According to r2SCAN+rVV10, C7H7CuNO6 (C2/c) has a magnetisation μ_0M of 0.059 T.
At the HSE06+SOC level, p-type carriers in delafossite CuGaO2 (R-3m) shows a Seebeck coefficient α for a doping density of 1e+18/cm³ at 900 K of 866 μV/K, a Seebeck coefficient α for a doping density of 1e+19/cm³ at 900 K of 668 μV/K, a Seebeck coefficient α for a doping density of 1e+20/cm³ at 900 K of 469 μV/K and a Seebeck coefficient α for a doping density of 1e+21/cm³ at 900 K of 269 μV/K.
According to r2SCAN+D3(BJ), Nb3VO10 (Pm) has a lowest zone-centre optic mode frequency (negative when imaginary) of -69.24 1/cm.
According to HISS, the (110) surface of Ta2NbMo3 (P4/mmm) (6.8 Å film) has a vacuum work function of 4.8 eV.
According to r2SCAN+U, NaMn(CO3)2 (P-1) has a distance between the nearest carbon and oxygen atoms of 1.26 angstrom, a distance between the nearest manganese and oxygen atoms of 1.95 angstrom and a distance between the nearest sodium and oxygen atoms of 2.35 angstrom.
At the r²SCAN level, Ca2CdP2 (Cmc21) shows an elastic stiffness C44 of 33.0 GPa, an elastic stiffness C55 of 41.1 GPa and an elastic stiffness C66 of 39.2 GPa.
At the r²SCAN level, La2Ru2Sn (C2/c) shows a magnetization M of 0.0 μ_B/atom.
At the PET-OMat-S (machine-learned potential) level, ScAgGa (P-6m2) shows a lowest zone-centre optic mode frequency (negative when imaginary) of 90.73 1/cm.
At the r2SCAN shifted to the HSE06 gap level, K2Mg(H2P2O7)2·2H2O (P-1) shows a refractive index n (λ → ∞) of 1.50, an electronic contribution to the dielectric constant of 2.26, a n at 589 nm of 1.51, a birefringence in the long-wavelength limit of 0.046, a birefringence at 589 nm of 0.046 and an Abbe number (ν_d) of 88.
According to r2SCANh, B1 LaN has a V/N of 19 Å³/atom. Experiment gives it a volume of 18.30 Å³/atom (diffraction).
According to r2SCAN+rVV10, SrAl2Te4 (Cccm) has an elastic stiffness C11 of 73.8 GPa, an elastic stiffness C12 of 16.6 GPa, an elastic stiffness C13 of 15.5 GPa, an elastic stiffness C22 of 48.7 GPa, an elastic stiffness C23 of 12.5 GPa and an elastic stiffness C33 of 49.9 GPa.
According to r2SCAN+rVV10, a neutral Bi vacancy in BiSb3Te6 (R-3m) (Bi-rich) has a formation energy without structural relaxation of 1.65 eV.
According to r2SCAN+rVV10, Cmc21 Cs2Se3(010) on F-43m InP(100) has a separation work of 0.520 J m-2, a minimum interfacial distance of 2.74 angstrom and a dipole-induced potential shift at the interface of -2.60 eV.
At the PBEsol level, In2Ga2As3Sb (P3m1) (at p = 1.5 GPa) shows a lowest zone-centre optic mode frequency (negative when imaginary) of 24.86 1/cm.
At the r²SCAN level, BaCaZn17 (R3m) shows a small-sphere absorption in water over the 400–700 nm range of 9.2 μm²/μm³ and a small-sphere absorption in water over the 700–1350 nm range of 3.4 μm²/μm³.
According to vdW-DF2, rhombohedral BaTiO3 (R3m) (at 5 GPa) has a V/N of 13 Å³/atom. In the lab, BaTiO3 (R3m) at ambient pressure shows a volume of 12.84 Å³/atom (diffraction).
According to PBEsol, PdAg5 (Cmmm) ((100) in-plane biaxial strain of +2.4%, no out-of-plane cell relaxation) has a lowest zone-centre optic mode frequency (negative when imaginary) of 88.70 1/cm.
At the r²SCAN level, B2 HfRu (Pm-3m) shows a ΔH_f of -0.9 eV per atom. Experiment gives it a formation enthalpy of -184 kJ/mol (by calorimetry).
At the r2SCAN+rVV10 level, Tb(OH)2Br (P21/m) (remark: 4f levels left out) shows a calculated E_g of 4.4 eV.
At the r²SCAN level, Zr6RuTe2 (P-62m) shows a lightness in the CIE L*a*b* color space of 79, an a* of 0.00, a b* value of 3 and a C*_ab of 3.
According to r²SCAN, CaLuNi2Al4 (Amm2) has a small-sphere absorption in water over the 400–700 nm range of 17 μm²/μm³ and a small-sphere absorption in water over the 700–1350 nm range of 6.7 μm²/μm³.
According to r²SCAN, Y6CrGe2S14 (P1) has a bulk modulus K of 64 GPa.
According to r2SCAN+U, Ac2CoFeO6 (P4/mmm) has an energy above the convex hull of 8 meV/atom, a density ρ of 9.13 g/cc and an energy of formation including the spin-orbit interaction of -2.692 eV per atom.
According to HSE06, as a correction to r2SCAN, the (0001) surface of Sr3(AsO4)2 (R-3m) (atoms: as cut) has an E_vac − E_VBM (HSE06) of 4.61 eV and a surface HSE06 electron affinity of -1.56 eV.
According to r²SCAN, Y2MnAl3 (P63/mmc) has a small-sphere absorption in water over the 400–700 nm range of 16 μm²/μm³ and a small-sphere absorption in water over the 700–1350 nm range of 5.5 μm²/μm³.
According to HISS, Sr2CaS3 (P-3m1) has a calculated E_g of 3.9 eV.
At the r²SCAN level, Zr3Zn4 (I4/mmm) shows a small-sphere absorption in water over the 400–700 nm range of 14 μm²/μm³ and a small-sphere absorption in water over the 700–1350 nm range of 5.2 μm²/μm³.
At the r2SCAN+U level, BaMgVF6 (P-31c) shows a mean Bader effective charge Q_B of Ba of 1.76 e, a mean Bader effective charge Q_B of Mg of 1.79 e, a mean Bader effective charge Q_B of V of 1.61 e and a mean Bader effective charge Q_B of F of -0.86 e.
At the r²SCAN level, Zr2Si3Se (Cmcm) shows a ΔH_f of -0.9 eV per atom.
According to r2SCAN shifted to the HSE06 gap, Rb2BiPuO6 (Fm-3m) has a direct contribution to the absorption coefficient at 589 nm of 0.00 per μm and a theoretical maximum power conversion efficiency of a 0.5 μm thick solar cell from direct absorption of 13.6 %.
According to r²SCAN, amorphous Mo58N33Ti9 (remark: a learned potential made the glass; some cells are partly ordered) has a harmonic specific heat at 100 K of 0.158 J/g·K, a harmonic specific heat at 150 K of 0.224 J/g·K, a harmonic specific heat at 200 K of 0.268 J/g·K, a harmonic specific heat at 250 K of 0.298 J/g·K, a harmonic specific heat at room temperature of 0.319 J/g·K and a harmonic specific heat at 400 K of 0.344 J/g·K.
According to r2SCAN+rVV10, amorphous Sn0.51In0.41W0.08O1.875 (remark: a learned potential made the glass) has a site-averaged In Born charge of 3.41 e, a site-averaged O Born charge of -2.10 e, a site-averaged Sn Born charge of 4.12 e and a site-averaged W Born charge of 5.85 e.